r2SCAN meta-GGA run on orthorhombic ZrBiAgS4 in Imma finished: constant-volume specific heat (Cv, 298 K) = 0.303 kJ/(kg K)
r2SCAN meta-GGA run on orthorhombic Al5N4As in Imm2 finished: lowest ω_opt(Γ) (< 0 if imaginary) = 123.3 1/cm
r2SCAN meta-GGA run on tetragonal AlCuSiSe4 in I-4 finished: energy separation ΔE to the next valence band = 0.00 eV
HSE06 hybrid DFT run on monoclinic Mg2Ag2TeO6 in C2/m finished: computed bandgap = 2.67 eV
r2SCAN meta-GGA run on orthorhombic GaInPSb in Pmm2, +3% [100] uniaxial strain, lateral dimensions fixed finished: lowest ω_opt(Γ) (< 0 if imaginary) = 36.64 1/cm
r2SCAN+SOC run on cubic NbNdBa2O6 in Fm-3m, electrons in the conduction band finished: peak τ-scaled power factor σS²/τ at room temperature = 37 ×10¹⁰ W/(m K² s), peak τ-scaled power factor σS²/τ at 600 K = 72 ×10¹⁰ W/(m K² s), peak τ-scaled power factor σS²/τ at 900 K = 100 ×10¹⁰ W/(m K² s)
r2SCAN+SOC run on orthorhombic CuYSrSe3 in Cmcm, free holes finished: thermopower S with 1e+18 carriers/cm³ at 600 K = 612 μV/K, thermopower S with 1e+19 carriers/cm³ at 600 K = 416 μV/K, thermopower S with 1e+20 carriers/cm³ at 600 K = 233 μV/K, thermopower S with 1e+21 carriers/cm³ at 600 K = 95 μV/K
r2SCAN meta-GGA run on orthorhombic GaInSr2O5 in Cmc21 finished: vibrational free energy F_vib at T = 50 K = 55 meV/atom, vibrational free energy F_vib at T = 100 K = 53 meV/atom, vibrational free energy F_vib at T = 200 K = 42 meV/atom, vibrational free energy F_vib at T = 298 K = 23 meV/atom, vibrational free energy F_vib at T = 600 K = -75 meV/atom, vibrational free energy F_vib at T = 1000 K = -261 meV/atom
PET-OMat-S (machine-learned potential) run on hexagonal Sn2Al3ZnCa3 in P-62m finished: formation energy = -0.41 eV/atom
MACE-MPA-0 (machine-learned potential) run on rhombohedral InCuSe2 in R-3m, biaxial ε∥ = +3%, (0001) plane finished: V/N = 21.5 Å^3/atom [measured: unstrained InCuSe2 (I-42d): volume = 24.30 Å³/atom (293 K, diffraction)]
r2SCAN+rVV10 run on triclinic CuLiKBr4 in P-1 finished: first-neighbor distance r(Cu–Br) = 2.38 Å, first-neighbor distance r(Li–Br) = 2.55 Å, first-neighbor distance r(K–Br) = 3.29 Å
r2SCAN meta-GGA run on EuMo2Ge2N in P4/mmm finished: principal component of the electric field gradient at the europium site = -3.20 ×10²¹ V/m², asymmetry parameter of the electric field gradient at Eu = 0.00, Eu quadrupolar coupling magnitude = 69.8 MHz, position of the highest-frequency peak in the europium NQR spectrum = 20.9 MHz, principal component of the electric field gradient at the molybdenum site = 12.0 ×10²¹ V/m², asymmetry parameter of the electric field gradient at Mo = 0.17
HSE12 run on hexagonal Cu3LaGe2 in P63/mmc, (10-10) slab, t_film = 10.6 Å finished: computed bandgap = 0.00 eV
r2SCAN with HSE06 band edges run on TiAl3 deposited on SiGe(110) (remark: this method failed its lab check) finished: n-type SBH = 0.50 eV, p-type SBH = 0.53 eV
r2SCAN+rVV10 run on orthorhombic Sn2Se3S in Pmn21 finished: first-neighbor distance r(Sn–S) = 2.60 Å, first-neighbor distance r(Sn–Se) = 2.69 Å
r2SCAN+rVV10 run on cubic Sc4C3(100)/HfO2(010) [Pbca] finished: shortest interatomic distance across the interface = 1.98 Å
r2SCAN with HSE06 band edges run on La2O2Te in I4/mmm, Te vacancy (remark: further charges may be stable) finished: (+2/+1) CTL above the VBM = 1.62 eV, (+2/+1) CTL below the CBM = 1.16 eV, (+1/0) CTL above the VBM = 2.17 eV, (+1/0) CTL below the CBM = 0.61 eV
HSE06 hybrid DFT run on monoclinic AlB2N3 in Cm finished: computed bandgap = 4.02 eV
r2SCAN meta-GGA run on orthorhombic Pt3IrHf4 in Pmm2 finished: formation energy = -1.17 eV/atom
r2SCAN+rVV10 and r2SCAN run on rhombohedral Ca2PI in R-3m finished: conduction-band Fröhlich electron–phonon coupling constant = 1.42, polaronic binding energy of a conduction electron = 44 meV, polaron-renormalized electron effective mass = 0.61 mₑ, dimensionless Fröhlich hole–phonon coupling constant = 2.26, polaron binding energy for holes = 71 meV, hole-polaron mass m_pol = 2.5 mₑ
r2SCAN meta-GGA run on orthorhombic NpSr2CsO5 in Immm finished: V/N = 18.3 Å^3/atom
HSE06 hybrid DFT run on orthorhombic HgCd3Te4 in Amm2 finished: computed bandgap = 0.98 eV [measured: Cd0.75Hg0.25Te (alloy, F-43m): optical gap = 1.15 eV (film, electrodeposited as x = 0.72, annealed at 300 C with Hg loss, optical absorption)]
r2SCAN meta-GGA run on monoclinic WCaBa2O6 in C2/m, (010) slab, t_film = 5.9 Å finished: specific surface energy = 1.04 J/m²
r2SCAN meta-GGA run on orthorhombic InAu3Ca3 in Pnma finished: plasma energy ħω_p = 3.11 eV, Fermi-surface rms average of vF = 4.55 ×10⁵ m/s, ρλ = 24.9 ×10⁻¹⁶ Ω m², min. plasma freq. = 2.08 eV, max. plasma freq. = 4.22 eV, ρλ product along the best axis = 14.0 ×10⁻¹⁶ Ω m²
r2SCAN meta-GGA run on monoclinic PbSnMg2S2Se2 in Cm, +2% [001] uniaxial strain, lateral dimensions fixed finished: mean nearest-neighbour distance = 2.698 Å, d_min(Pb–first shell) = 2.937 Å, largest Pb–ligand distance in the first coordination shell = 3.312 Å
r2SCAN shifted to the HSE06 gap run on monoclinic Li4O4C in Cm finished: threshold energy for direct absorption of 1 per micrometer = 6.47 eV, computed E_onset − Eg = 0.28 eV, threshold energy for direct absorption of 10 per micrometer = 7.23 eV, direct contribution to the absorption coefficient at 589 nm = 0.00 per μm, ideal solar conversion efficiency of a 0.5 micron thick PV cell without phonon-assisted absorption = 0.0 %
r2SCAN meta-GGA run on hexagonal Ni2MgSi in P63/mmc finished: bulk resistivity times mean free path along the axis where the product is largest = 10.6 ×10⁻¹⁶ Ω m²
r2SCAN meta-GGA run on CoNiGa8 in I4/mmm finished: V/N = 16.9 Å^3/atom
r2SCAN+SOC run on tetragonal ZrSrNa2F8 in I-4 finished: spin splitting of the valence band = 0.00 meV, spin splitting of the conduction band = 2 meV
r2SCAN meta-GGA run on V6WMo5 in Immm (remark: metallic, and in good metals electrons carry most of the heat) finished: ratio of bulk to shear moduli (K/G) = 3.68, longitudinal sound velocity = 5.91 km/s, sound velocity vT (shear mode) = 2.64 km/s, average sound velocity = 2.98 km/s, Debye temperature TD = 365 K, κ_min = 1.1 W/(m·K)
r2SCAN with HSE06 band edges run on monoclinic BaHfP2O8 in C2/m, substitutional nitrogen on the oxygen site, 8j site at (0.03, 0.26, 0.31) finished: zero-phonon line (ZPL) for electron capture at q = 0 = 4.30 eV
r2SCAN meta-GGA run on orthorhombic AlMo5V6 in Immm finished: color coordinate L* = 82, CIELAB a* = 1, CIELAB yellow-blue coordinate b* = 2, chroma (C*ab) = 3